{"formula": "monoclinic MoGd2O6", "sg": "C2/c", "case": "absolute temperature 600 K", "xc": "r²SCAN", "cubic forces at classical thermal displacements percent of harmonic": 20, "four phonon percent of heat carrying phonons scattering": 10, "tunnelling percent of conductivity": 41}
{"formula": "Lu2Cu2O5", "sg": "Pna21", "xc": "r²SCAN", "hole mass (along c) [m_e]": 11, "hole mass (along a) [m_e]": 11, "hole mass (along b) [m_e]": 28}
{"formula": "tetragonal Ga5AgMg4", "sg": "P4/mmm", "xc": "r²SCAN", "wavelength (dip in reflectance) [nm]": 580, "reflectance (dip in reflectance) [%]": 68}
{"formula": "monoclinic TeOF2", "sg": "P21", "xc": "r2SCAN+rVV10", "hole mass (along b) [m_e]": 1.7, "hole mass (at 2° from [10−1]) [m_e]": 2.7, "hole mass (along [101]) [m_e]": 6.8}
{"formula": "cubic tin(IV) oxide", "sg": "Pa-3", "case": "calcium on the tin site, substitution level 1/16", "xc": "DD-RSH-CAM", "net spin moment of the cell [μB]": 2}
{"formula": "monoclinic Nb3TaAl4O16", "sg": "P2", "xc": "r²SCAN", "energy above competing phases [meV/atom]": 13}
{"formula": "monoclinic NpCs2Cl4F2", "sg": "C2/m", "xc": "r2SCAN+rVV10", "mean electron mass [m_e]": 20.00}
{"formula": "tetragonal MgCu2SiS4", "sg": "I-42m", "case": "silicon-on-magnesium antisite", "xc": "HSE", "transition level above valence band (-1/-2) [eV]": 2.57, "transition level below conduction band (-1/-2) [eV]": 0.40}
{"formula": "MgCdHg2Se4", "sg": "Pmm2", "xc": "HSE", "mean electron mass [m_e]": 0.09}
{"formula": "tetragonal Sn3Pt12Nb", "sg": "P4/mmm", "xc": "r²SCAN", "field gradient Vzz (Nb) [×10²¹ V/m²]": 1.09, "field gradient's asymmetry (Nb)": 0.00, "quadrupole coupling size (Nb) [MHz]": 8.43, "highest NQR line (Nb) [MHz]": 1.40}
{"formula": "tetragonal Cu4ZrSc3", "sg": "P4/mmm", "xc": "r²SCAN", "elastic constant (C11) [GPa]": 146, "elastic constant (C12) [GPa]": 80.7, "elastic constant (C13) [GPa]": 78.7, "elastic constant (C33) [GPa]": 149, "elastic constant (C44) [GPa]": 46.5, "elastic constant (C66) [GPa]": 48.6}
{"formula": "Ag2P2O7", "sg": "C2/c", "xc": "r²SCAN", "rms displacement at 298 K (O, a) [Å]": 0.101, "rms displacement at 298 K (O, b) [Å]": 0.131, "rms displacement at 298 K (O, c) [Å]": 0.116}
{"formula": "(11-20)-oriented hexagonal Pd2YSb surface", "sg": "P63/mmc", "case": "film thickness 11.3 Å", "xc": "optB88-vdW", "density of states within about 0.2 eV of the Fermi level [states/eV per atom]": 0.585}
{"formula": "tetragonal CuZrSc2O", "sg": "P4/mmm", "xc": "r²SCAN", "field gradient Vzz (O) [×10²¹ V/m²]": 0.52, "field gradient's asymmetry (O)": 0.00, "quadrupole coupling size (O) [MHz]": 0.324, "highest NQR line (O) [MHz]": 0.097}
{"formula": "KCu4As2", "sg": "R-3m", "xc": "r²SCAN", "nearest neighbours (Cu–As) [Å]": 2.42, "nearest neighbours (K–As) [Å]": 3.36}
{"formula": "AgHgVO4", "sg": "Pnma", "xc": "r²SCAN", "volume [Å³/atom]": 14, "expt.": "AgHgVO4 (C2): volume 14.04 Å³/atom (293 K, diffraction)"}